Simulation summary

Within r²SCAN+SOC, neutral boron in an interstitial position in LaYSbO$_{2}$ [I4mm, tetragonal] (pure-element reservoirs, 25-atom supercell) (remark: doubtful: it includes the strain energy of another functional's geometry) is found to have a formation energy E$_{f}$ of 1.6 eV.
Free carriers (electrons) in ordered CuGa$_{0.5}$Al$_{0.5}$S$_{2}$ [I$\bar{4}$2m, tetragonal] was studied in r²SCAN + SOC, where its highest power factor normalised by the relaxation time at room temperature equals 4.1 ×10¹⁰ W/(m K² s), its highest power factor normalised by the relaxation time at 600 K equals 15 ×10¹⁰ W/(m K² s) and its highest power factor normalised by the relaxation time at 900 K equals 32 ×10¹⁰ W/(m K² s).
Within HSE06, InGaS$_{3}$ [P6$_{1}$, hexagonal] (under uniaxial strain of -3% in the [0001] direction) is found to have a cell parameter a of 6.851 Å, a unit-cell parameter c of 17.59 Å, a mass density of 3.912 g/cm^3, a mean nearest-neighbour (NN) spacing of 2.313 Å, a shortest Ga–X distance (X in the first shell) of 2.254 Å and a largest Ga–ligand distance in the first coordination shell of 2.302 Å. In experiments on unstrained InGaS3 (hexagonal, P65), a = 6.6, c = 17.9 Å (single crystal, 100 K, single-crystal X-ray diffraction).
Sr$_{2}$CuAg$_{4}$Al$_{5}$ [Amm2, orthorhombic] was studied in r2SCAN, where its Sr 4d PDOS at E$_{F}$ (states/eV/Sr atom) equals 0.49, its Cu 3d PDOS at E$_{F}$ (states/eV/Cu atom) equals 0.071, its Ag 4d PDOS at E$_{F}$ (states/eV/Ag atom) equals 0.040 and its Al 3p PDOS at E$_{F}$ (states/eV/Al atom) equals 0.30.
Fe$_{4}$CoAl$_{2}$ [R$\bar{3}$m, rhombohedral] (under an applied pressure of 6 GPa) was studied in PBEsol+DMFT, where its long-time d-shell moment in the paramagnet (maximum over sites) equals 1.775 μB and its max. d-shell μ$_{inst}$ equals 2.304 μB.
The (100) surface of Cs$_{2}$AgBiCl$_{6}$ (caesium silver bismuth chloride) [I4/m, tetragonal] (t$_{film}$ = 15.1 Å) was studied in r2SCAN, where its CBM depth below vacuum equals 3.8 eV.
LiTl$_{3}$In$_{2}$I$_{6}$ [C2/m, monoclinic] was studied in r²SCAN+rVV10, where its nearest-neighbour bond length d(Li–I) equals 3.03 Å, its nearest-neighbour bond length d(In–I) equals 3.39 Å and its nearest-neighbour bond length d(Tl–I) equals 3.40 Å.
Within r2SCAN, LaPd5 [P6/mmm] is found to have a net spin moment of 0.0 μB/atom.
Within rev-vdW-DF2, Nb$_{3}$S$_{5}$Te [Cm, monoclinic] is found to have a density of states within about 0.2 eV of the Fermi energy of 0.981 states/eV per atom.
PrCuSi [P63/mmc] was studied in r2SCAN, where its real permittivity ε′ at 633 nm equals -1.2 and its ε$_{2}$ at 633 nm equals 9.3.
Within r²SCAN+rVV10, C$_{3}$Sb$_{4}$ [C2/m, monoclinic] is found to have a net spin moment of 0.0 μB/atom.
La$_{2}$Zr$_{2}$O$_{7}$(110)/PbS(110) was studied in r²SCAN+rVV10 with HSE06 band edges, where its valence band offset ΔE$_{v}$ (positive if lower in PbS) equals -2.43 eV.
Within r2SCAN, ordered Hf$_{0.5}$Zr$_{0.5}$PtCuIn [P$\bar{4}$m2, tetragonal] is found to have an avg. Bader vol. (Hf) of 13.4 Å3, an avg. Bader vol. (Zr) of 13.6 Å3, an avg. Bader vol. (Pt) of 23.3 Å3, an avg. Bader vol. (Cu) of 14.7 Å3 and an avg. Bader vol. (In) of 16.9 Å3.
Y$_{3}$Co$_{4}$Ga$_{2}$ [C2/m, monoclinic] was studied in r²SCAN + SOC, where its spin contribution to the magnetization equals 0.38 T.
LaFeRuP$_{2}$ [I$\bar{4}$m2, tetragonal] was studied in r2SCAN, where its La-site V$_{zz}$ equals -5.57 ×10²¹ V/m², its electric field gradient asymmetry η at the lanthanum nucleus equals 0.03, its magnitude of C$_{Q}$(La) equals 27.8 MHz, its maximum lanthanum nuclear quadrupole resonance (NQR) frequency equals 5.95 MHz, its Fe-site V$_{zz}$ equals 0.92 ×10²¹ V/m² and its electric field gradient asymmetry η at the iron nucleus equals 0.08.
Ti$_{2}$(SO$_{4}$)$_{3}$ (titanium sesquisulfate) [P$\bar{1}$, triclinic] was studied in r²SCAN+U, where its μ$_{0M}$ equals 0.10 T.